Calculated properties

[DFT (r2SCAN)] WRhPt (Imm2, No. 44): atomic volume = 14.7 A^3/atom
[DFT (r2SCAN)] Rh4Ge3Sb (Pm): real part of the dielectric function at 633 nm = 11, ε″(633 nm) = 22
[hybrid DFT (HSE06)] MgZn3O4 (Cm, No. 8): calculated energy band gap = 3.08 eV [measured: Mg0.25Zn0.75O (alloy, wurtzite, P63mc): band gap = 3.8 eV (film, 300 K, optical absorption)]
[r2SCAN+rVV10] Cu2SeBr3 (C2/m, No. 12): free-carrier plasma frequency = 1.44 eV, root-mean-square Fermi velocity = 2.26 ×10⁵ m/s, λ × ρ_0 = 60.1 ×10⁻¹⁶ Ω m², minimum unscreened plasma frequency = 0.51 eV, plasma frequency along the direction where it is highest = 2.34 eV, ρλ product along the best axis = 23.3 ×10⁻¹⁶ Ω m²
[r2SCAN+U+rVV10 shifted to the HSE06 gap] Tl2MoBr6 (I4/m, No. 87): refractive index n (λ → ∞) = 2.39, high-frequency dielectric constant ε_∞ = 5.72, refractive index at a wavelength of 589 nm = 2.16, zero-frequency electronic birefringence Δn(0) = 0.256, Δn at 589 nm = 0.193, optical absorption edge at 1 μm⁻¹ (direct transitions only) = 1.49 eV
[DFT (r2SCAN)] SrIn3Sn (Cmcm, No. 63): In 5s electron count per atom (filled states) = 1.2, band center ε_5s − E_F of occupied In states = -5.71 eV, In 5p electron count per atom (filled states) = 2.2, band center ε_5p − E_F of occupied In states = -3.30 eV, Sn 5s electron count per atom (filled states) = 1.4, band center ε_5s − E_F of occupied Sn states = -7.74 eV
[r2SCAN+rVV10] CdSnSCl2 (Cmcm, No. 63): C44 = 17.3 GPa, C55 = 21.6 GPa, C66 = 23.3 GPa
[r2SCAN+rVV10] Ta2O5-Ga2O3-Bi2O3 glass (molar ratio 52:26:22) (remark: a learned potential made the glass): Born effective charge averaged over Bi atoms = 4.10 e, Born effective charge averaged over Ga atoms = 3.18 e, Born effective charge averaged over O atoms = -2.41 e, Born effective charge averaged over Ta atoms = 5.94 e
[r2SCAN+U] La2AlVO6 (P21/c, No. 14): Bader partial charge averaged over La sites = 2.14 e, Bader partial charge averaged over Al sites = 2.59 e, Bader partial charge averaged over V sites = 1.93 e, Bader partial charge averaged over O sites = -1.47 e
[r2SCAN+rVV10 with dielectric-dependent hybrid r2SCAN band edges] tetragonal CuAlSe2(103)/tetragonal CuInSe2(103) (remark: not checked against measurements): VBO (CuAlSe2 relative to CuInSe2) = -0.31 eV, CBO (CuAlSe2 relative to CuInSe2) = 1.47 eV
[r2SCAN with HSE06 band edges] X1-yttrium monosilicate, interstitial Si (Si_i) (remark: further charges may be stable): (4+/2+) defect level above the top of the valence band = 3.31 eV, (4+/2+) defect level below the bottom of the conduction band = 3.21 eV, (2+/2−) defect level above the top of the valence band = 4.90 eV, (2+/2−) defect level below the bottom of the conduction band = 1.62 eV, (2−/3−) defect level above the top of the valence band = 5.88 eV
[r2SCAN+U shifted to the HSE06 gap] CrVO3 (R-3, No. 148): ordinary-ray index of refraction at a wavelength of 589 nm = 2.52, c-axis refractive index at 589 nm = 2.40